{"formula": "ZnAl", "sg": "P4/nmm", "xc": "r2SCAN meta-GGA", "Zn 3d partial density of states at the Fermi level per eV per Zn atom": 0.009, "Al 3p partial density of states at the Fermi level per eV per Al atom": 0.24}
{"formula": "Ge14Sb24Te62 glass", "xc": "r2SCAN+rVV10", "remark": "a learned potential made the glass; its conductivities tend to be high", "Cahill-Pohl minimum thermal conductivity at 300 K [W m-1 K-1]": 0.25, "high-temperature minimum thermal conductivity (Cahill model) [W m-1 K-1]": 0.25, "compressional wave velocity [km/s]": 2.29, "vT [km/s]": 1.21}
{"formula": "magnesium hafnium platinum silicide (MgHfPt4Si2)", "sg": "Amm2, orthorhombic", "xc": "r2SCAN meta-GGA", "average atomic basin volume of magnesium from Bader analysis [Å^3]": 5.5, "average atomic basin volume of hafnium from Bader analysis [Å^3]": 12.6, "average atomic basin volume of platinum from Bader analysis [Å^3]": 21.7, "average atomic basin volume of silicon from Bader analysis [Å^3]": 10.5}
{"formula": "Sr2ScO3F", "sg": "P4/nmm, tetragonal", "xc": "DD-RSH-CAM", "theoretical max. energy gap near EF [eV]": 6.968, "theoretical energy of the lowest unoccupied state relative to the highest occupied state [eV]": 6.968, "measured": "Sr2ScO3F (K2MgF4-type layered perovskite, I4/mmm): band gap 5.38 eV (powder, diffuse reflectance spectroscopy)"}
{"formula": "thallium bromide (TlBr)", "sg": "Cmcm, orthorhombic", "case": "electrons", "xc": "r2SCAN + SOC", "maximum power factor divided by relaxation time at 300 K [×10¹⁰ W/(m K² s)]": 7.8, "maximum power factor divided by relaxation time at 600 K [×10¹⁰ W/(m K² s)]": 23, "maximum power factor divided by relaxation time at 900 K [×10¹⁰ W/(m K² s)]": 41}
{"formula": "thallium silver selenide (TlAgSe)", "sg": "Pnma, orthorhombic", "xc": "HSE06 hybrid DFT", "cell volume per atom [Å^3/atom]": 25.1, "measured": "volume 25.11 Å³/atom (diffraction)"}
{"formula": "C56H62Ge2", "sg": "P-1, triclinic", "xc": "DFT-LDA", "electron band mass [m₀]": 2.06}
{"formula": "TiP-type HfP", "xc": "r2SCAN meta-GGA", "free-carrier plasma frequency [eV]": 3.3, "vF,rms [×10⁶ m/s]": 0.52, "D(EF) including both spins [per eV per atom]": 0.28, "electron-phonon coupling strength": 0.26, "transport electron-phonon coupling constant": 0.30, "median phonon energy weighted by α_tr²F(ω)/ω [meV]": 14}
{"formula": "Sr2GaSbS5", "sg": "Pnma", "xc": "r2SCAN+rVV10", "cell volume per atom [Å^3/atom]": 24.5}
{"formula": "thallium cerium fluoride (Tl2CeF6)", "sg": "Immm, orthorhombic", "xc": "r2SCAN meta-GGA", "bulk modulus divided by modulus of rigidity": 5.06, "longitudinal sound velocity vL [km/s]": 2.88, "transverse acoustic velocity [km/s]": 1.14, "average sound speed v_avg [km/s]": 1.29, "characteristic Debye temperature Θ [K]": 145, "minimum phonon thermal conductivity [W m-1 K-1]": 0.41}
{"formula": "Ge3O4", "sg": "Pbam, orthorhombic", "xc": "r2SCAN shifted to the HSE06 gap", "theoretical energy difference ΔE (absorption onset minus band gap) [eV]": 0.29, "direct absorption onset at α = 10 μm⁻¹ [eV]": 3.43, "direct optical absorption coefficient α at λ = 589 nm [per μm]": 0.00, "limiting efficiency of a 0.5-micrometre-thick solar cell based on the direct absorption spectrum [%]": 11.2}
{"formula": "tetragonal CsN3", "sg": "I4/mcm", "case": "electrons", "xc": "r2SCAN + SOC", "900 K Seebeck coefficient when doped to 1e+18 carriers per cubic centimeter [μV K⁻¹]": -742, "900 K Seebeck coefficient when doped to 1e+19 carriers per cubic centimeter [μV K⁻¹]": -544, "900 K Seebeck coefficient when doped to 1e+20 carriers per cubic centimeter [μV K⁻¹]": -349, "900 K Seebeck coefficient when doped to 1e+21 carriers per cubic centimeter [μV K⁻¹]": -168}